{"formula": "USn3 (L12, Pm-3m, 4 atoms per cell, X-ray diffraction)", "source": "experimental", "unit cell volume": "98.61 Å³, or 24.65 Å³ per atom"}
{"formula": "MoS2 (R3m, hexagonal axes, Z = 3)", "source": "experimental", "unit cell volume": "160 Å³, or 17.77 Å³ per atom"}
{"formula": "Eu3BWO9 (P3, Z = 2, diffraction)", "source": "experimental", "unit cell volume": "344.9 Å³, or 12.32 Å³ per atom"}
{"formula": "MoTe2 (orthorhombic Td, Pmn21, 12 atoms per cell, powder, 100 K, X-ray pair distribution function refinement)", "source": "experimental", "unit cell volume": "305.2 Å³, or 25.43 Å³ per atom"}
{"formula": "NiSbS (pyrite-like, P213, 12 atoms per cell)", "source": "experimental", "unit cell volume": "205.4 Å³, or 17.11 Å³ per atom"}
{"formula": "MnS (NaCl type, Fm-3m, Z = 4)", "source": "experimental", "unit cell volume": "139 Å³, or 17.37 Å³ per atom"}
{"formula": "CoH2Cl2O (Pnma, Z = 4, 298 K, diffraction)", "source": "experimental", "unit cell volume": "353.5 Å³, or 14.73 Å³ per atom"}
{"formula": "KC4O5N3H4 (P21/c, Z = 4, 298 K, diffraction)", "source": "experimental", "unit cell volume": "759.5 Å³, or 11.17 Å³ per atom"}